cubic Cu(111) on a hexagonal Si3N4(10-10) substrate, lattice match 2 | r²SCAN+rVV10 (remark: this method failed a lab check: work of separation) | ideal work of separation (W_sep) 2.07 J/m²
chalcopyrite As2GeZn (I-42d, no. 122), structure from r2SCAN relaxation | G0W0 from PBE | calculated Eg^dir 0.72 eV [measured: band gap = 1.15 eV]
monoclinic Al3Si2Y2 (C2/m, no. 12) | DFT (r2SCAN) | u_rms(Si) along a at 298 K 0.073 angstrom | RMS atomic displacement (Si, b axis, 298 K) 0.074 angstrom | rms displacement of Si along c at 298 K 0.077 angstrom
Y2MnCrO6 (P21/c) | r²SCAN+U (remark: without LO-TO splitting) | highest phonon wavenumber at q = 0 (without LO–TO splitting) 662 1/cm
tetragonal OPd (P42/mmc, no. 131) | r²SCAN+rVV10 | mass density 8.21 g/cm³ | ΔE vs. competing phases -124 meV atom⁻¹ | cohesive energy 4.24 eV atom⁻¹ | density of states at the Fermi energy 0.18 per eV per atom [measured: density = 8.2 g/cm³, cohesive energy = 741 kJ/mol (heats of formation)]
Sn2SbSe6 (C2/m) | r²SCAN+rVV10 | CIELAB lightness 62 | a* value -1 | CIELAB b* (+ yellow, − blue) -5 | CIELAB chroma 5
cotunnite (Cl2Pb) (Pnma, no. 62) | DFT-PBEsol (remark: doubtful) | me* 0.59 m0
Hf4Mn (Ibam), +0.5% biaxial strain in the (001) plane | PBEsol+DMFT | highest long-lived on-site d-electron moment in the paramagnetic (PM) phase 0.618 μ_B | maximum equal-time d-shell moment 2.060 μ_B | quasiparticle mass renormalization 1.241